DFT results

We ran r2SCAN on the Ga3Ru2Ca(010) surface [Cmcm] and found that its γ_surf is 1.23 J/m^2. When ZnRu2V [Fm-3m] is calculated with r2SCAN, the ω_p is 4.89 eV, the r.m.s. Fermi speed is 3.83 ×10⁵ m/s and the resistivity–mean free path product (ρλ) is 8.55 ×10⁻¹⁶ Ω m². When In7Pt4La3 [C2/m] is calculated with r2SCAN, the La 5d partial density of states at the Fermi level per eV per La atom is 0.69, the La 4f partial density of states at the Fermi level per eV per La atom is 0.090, the Pt 5d partial density of states at the Fermi level per eV per Pt atom is 0.20, the In 5s partial density of states at the Fermi level per eV per In atom is 0.055 and the In 5p partial density of states at the Fermi level per eV per In atom is 0.39. We ran r2SCAN on AgPd2Y [P4/mmm] and found that its lightness (L*) is 78, its CIE 1976 a* coordinate is 2, its colour coordinate b* is 3 and its chroma C* is 4. We ran r2SCAN on MoNbTa14 [Cmmm] and found that its V_zz(Nb) is 1.46 ×10²¹ V/m², its Nb-site field-gradient asymmetry parameter is 0.35, its size of the Nb NMR quadrupolar coupling C_Q is 11.3 MHz, its highest nuclear quadrupole resonance frequency of niobium is 1.87 MHz, its V_zz(Mo) is -1.16 ×10²¹ V/m² and its Mo-site field-gradient asymmetry parameter is 0.79. We ran r2SCAN on Ga3Cr4Y2C3 [C2/c] and found that its formation enthalpy is -0.38 eV per atom. When the Ga-Mo pair (Ga_In–Mo_In) in cubic In2O3 is calculated with PBE0, the E_b ((Ga_In–Mo_In)³⁺ formed from Ga_In⁰ + Mo_In³⁺, > 0 is attractive) is 0.21 eV, the E_b ((Ga_In–Mo_In)²⁺ formed from Ga_In⁰ + Mo_In²⁺, > 0 is attractive) is 0.16 eV and the E_b ((Ga_In–Mo_In)⁺ formed from Ga_In⁰ + Mo_In⁺, > 0 is attractive) is 0.01 eV. When CaB5O7F3 [Cmc21] is calculated with r2SCAN, the refractive index for polarisation parallel to the a-axis is 1.572, the n (E ∥ b) is 1.480 and the refractive index n_c (E ∥ c) is 1.552. Experimentally, SnGeS3 (P21/c) has a band gap of 2.23 eV. When SnGeS3 [P21/c] is calculated with r2SCAN, the calculated energy gap is 1.91 eV. When ZnMgO2 [Pna21] is calculated with r2SCAN, the maximum e_33 over all directions is 1.45 C m⁻², the maximum d_33 over all directions is 15.6 pC/N, the maximum piezoelectric strain constant in shear is 19.5 pC/N, the magnitude of the hydrostatic piezoelectric coefficient d_h is 1.6 pC/N, the highest longitudinal piezoelectric coefficient g is 157 mV m/N and the maximum thickness-mode electromechanical coupling coefficient k_t² is 14.3 %. When In2Mg2SeS4 [P-3m1] is calculated with r2SCAN+rVV10, the rms atomic displacement of magnesium per Cartesian direction at 298 K is 0.118 Å, the rms atomic displacement of indium per Cartesian direction at 298 K is 0.112 Å, the rms atomic displacement of selenium per Cartesian direction at 298 K is 0.099 Å and the rms atomic displacement of sulfur per Cartesian direction at 298 K is 0.111 Å. When the Ir2SrBa3O9(001) surface [C2/c] (terminated by a half layer of BaO, with O and Ir beneath) is calculated with r2SCAN, the out-of-plane displacement of outer oxygen atoms (positive away from the slab centre) is 0.33 Å and the out-of-plane displacement of outer barium atoms (positive away from the slab centre) is 0.25 Å. When Fm-3m NiSi2(110) on Fd-3m C(100), fit 3 is calculated with r2SCAN+rVV10, the shortest interfacial contact distance is 1.88 Å. We ran r2SCAN on Na2KSb [Fm-3m] and found that its phononic thermal conductivity κ_ph parallel to the crystallographic a axis at 300 K from the BTE at the r2SCAN level is 1.25 W m⁻¹ K⁻¹, its κ_lat,b (300 K, BTE, r2SCAN) is 1.25 W m⁻¹ K⁻¹, its κ_L along c at 300 K (r2SCAN-BTE) is 1.25 W m⁻¹ K⁻¹, its phonon MFP at 50% of cumulative κ_L at 300 K from the Boltzmann transport equation with r2SCAN is 5.9 nm, its isotropic average of the lattice thermal conductivity tensor at 300 K without isotopic disorder (phonon Boltzmann equation, r2SCAN meta-GGA) is 1.25 W m⁻¹ K⁻¹ and its 4-phonon to total scattering rate ratio τ_4ph⁻¹/τ_tot⁻¹ for heat-carrying modes at 300 K (r2SCAN) is 15.54 %. We ran r2SCAN+rVV10 on a film of RuSb2 (010) on ScAl3C3 (10-12), coincidence cell 2 and found that its interfacial work of separation is 1.62 J/m^2, its shortest interfacial contact distance is 2.19 Å and its interface dipole potential is 0.904 eV. When PCl2 [P-1] is calculated with rev-vdW-DF2, the formation enthalpy is -0.70 eV per atom. When Au substituting for Co in C15 TiCo2 [Fd-3m] (1 in 16) is calculated with vdW-DF2 (remark: doubtful), the total spin magnetic moment of the cell is 0.154 μB. We ran r2SCAN on TcCu7Bi7NaO8Se8 [Pm] (remark: the magnetic order is undecided) and found that its magnetization M is 0.12 Bohr magnetons per atom. When Ce2PbRb3S6 [C2/m] is calculated with HSE06, the calculated energy gap is 0.27 eV. As measured, Sc2Si2O7 (C2/m) has a volume of 11.47 Å³/atom (diffraction). When pyrochlore Sc2Si2O7 [Fd-3m] is calculated with r2SCAN+D3(BJ)-ATM, the mean atomic volume is 9.1 Å³/atom. We ran r2SCAN+U on K2Co3ScF12 [C2/m] and found that its mean atomic volume is 16.0 Å³/atom. We ran HSE06 on SnNiZnO4 [Imma] and found that its high-frequency relative permittivity is 3.91, its index of refraction (n) is 1.98, its refractive index anisotropy (Δn) is 0.068, its reflectance R (hν < E_g) is 0.108 and its electronic polarizability α_e is 9.36 Å³ per formula unit. We ran r2SCAN on SnPt2Si [Pmmn] and found that its electron occupation of the 5d subshell per platinum atom is 9.0, its E_F-referenced center of mass of the occupied Pt 5d partial DOS is -4.36 eV, its electron occupation of the 5s subshell per tin atom is 1.5, its E_F-referenced center of mass of the occupied Sn 5s partial DOS is -7.73 eV, its electron occupation of the 5p subshell per tin atom is 2.5 and its E_F-referenced center of mass of the occupied Sn 5p partial DOS is -4.06 eV. When ZnTaTi [Cmme] is calculated with r2SCAN, the bandwidth of hyperbolic dispersion is 0.00 eV and the average interband ε₂ between 800 and 2500 nm is 46. When a film of LaBi (100) on CaO (100), coincidence cell 2 is calculated with r2SCAN+rVV10, the shortest interfacial contact distance is 2.30 Å and the interface dipole potential is 1.77 eV. We ran r2SCAN on NiVAs [P-62m] and found that its G is 77.0 GPa, its elastic modulus (E) is 198 GPa, its Poisson's ratio (μ) is 0.29, its theoretical density is 7.71 g cm⁻³, its inverse volume compressibility is 156 GPa and its A^U is 0.05. We ran r2SCAN on the Sn-vacancy pair (Sn_In–v_Ga) in ZnGaInO4 [P2/m] (an ordered alloy) (remark: the host may rearrange around Sn_In–v_Ga(+1); the host may rearrange around v_Ga(0); v_Ga can rearrange into a lower defect) and found that its E_b ((Sn_In–v_Ga)⁺ formed from Sn_In⁺ + v_Ga⁰, > 0 is attractive) is 0.19 eV. When a 2D form of UO2F2 [R-3m] (1 layer) is calculated with r2SCAN+D3(BJ), the cleavage energy E_cl is 0.19 J/m^2. When Ca2Bi2O7 [Imma] is calculated with r2SCAN, the m*_h,∥c is 2.1 m_e, the hole effective mass along [010] is 2.6 m_e and the hole effective mass along [100] is 22 m_e. We ran r2SCAN on Na2CdPO4F [Pnma] and found that its V_zz(Na) is 0.63 ×10²¹ V/m², its Na-site field-gradient asymmetry parameter is 0.57, its size of the Na NMR quadrupolar coupling C_Q is 1.57 MHz, its highest nuclear quadrupole resonance frequency of sodium is 0.828 MHz, its V_zz(Cd) is 3.21 ×10²¹ V/m² and its Cd-site field-gradient asymmetry parameter is 0.86. When Pd9Zr2Sc [P4/mmm] is calculated with r2SCAN, the reflectance at 450 nm is 68 %, the reflectance at 550 nm is 64 %, the reflectance at 633 nm is 60 % and the reflectance at 650 nm is 59 %. When Sn3CuBa [I4mm] is calculated with r2SCAN, the average net Bader charge per Ba atom is 1.26 e, the average net Bader charge per Cu atom is -0.34 e and the average net Bader charge per Sn atom is -0.31 e.